Values from experiment

By experiment, one obtains for BiOI (P4/nmm, 6 atoms per cell, powder XRD) a unit cell volume of 146.6 Å³.
Measurements on H3C2SN3 (P21/c, Z = 4, 120 K, diffraction) yield a unit cell volume of 407.8 Å³.
Measurements on LiCeGe2 (Pnma, 16 atoms per cell, 200 K, diffraction) yield a unit cell volume of 334 Å³.
Measurements on Cs2MnF4 (tetragonal, high-temperature form, I4/mmm, 14 atoms per cell, X-ray powder diffraction) yield a unit cell volume of 271.8 Å³.
By experiment, one obtains for LiNbO3 (ferroelectric R3c, R3c, hexagonal axes, Z = 6, single crystal, hexagonal setting, single-crystal XRD) a unit cell volume of 317.8 Å³.
Measurements on PrFe4As12 (filled skutterudite, Im-3, 34 atoms per cell) yield a unit cell volume of 574.4 Å³.
By experiment, one obtains for Pd3Bi2S2 (vymazalováite, cubic, I213, Z = 4) a unit cell volume of 573.8 Å³.
By experiment, one obtains for Sr (β, hcp, P63/mmc, 2 atoms per cell, high-temperature phase) a unit cell volume of 113.4 Å³.
Measurements on Ba2I2O (Ibam, 20 atoms per cell, re-indexed published powder X-ray pattern) yield a unit cell volume of 703.1 Å³.
Measurements on CsAg5Se3 (P42/mnm, Z = 4, diffraction) yield a unit cell volume of 874.6 Å³.
By experiment, one obtains for NiBi3 (orthorhombic NiBi3, Pnma, 16 atoms per cell, 300 K, Pnma setting, powder XRD) a unit cell volume of 418 Å³.
Measurements on CuH2C2N3 (P-1, 64 atoms per cell, 293 K, diffraction) yield a unit cell volume of 693.9 Å³.
Measurements on Na3Al(SO4)3 (R-3, hexagonal axes, 114 atoms per cell, powder X-ray diffraction) yield a unit cell volume of 1375 Å³.
By experiment, one obtains for Y2O2S (P-3m1, 5 atoms per cell) a unit cell volume of 82.05 Å³.
By experiment, one obtains for CuAsF6 (R-3, hexagonal axes, 24 atoms per cell, powder XRD) a unit cell volume of 316.1 Å³.
By experiment, one obtains for KZn13 (D2_3, Fm-3c, Z = 8) a unit cell volume of 1877 Å³.
By experiment, one obtains for Na6ZnSn2 (C2/m, 18 atoms per cell, 293 K, diffraction) a unit cell volume of 508.7 Å³.
Measurements on NbB2 (hexagonal, P6/mmm, 3 atoms per cell) yield a unit cell volume of 27.46 Å³.
Measurements on UGeO4 (scheelite, I41/a, 24 atoms per cell) yield a unit cell volume of 289.8 Å³.
By experiment, one obtains for YbB12 (Fm-3m, Z = 4, 100 K, diffraction) a unit cell volume of 415.2 Å³.
Measurements on BaZn2Sn2 (CaBe2Ge2 type, P4/nmm, 10 atoms per cell, X-ray diffraction) yield a unit cell volume of 249.2 Å³.
By experiment, one obtains for NbS2 (3R, R3m, hexagonal axes, Z = 3) a unit cell volume of 171 Å³.
By experiment, one obtains for ScAlCO (R-3m, hexagonal axes, Z = 6, 293 K, X-ray diffraction) a unit cell volume of 277.2 Å³.
Measurements on GdB6 (Pm-3m, Z = 1, diffraction) yield a unit cell volume of 69.53 Å³.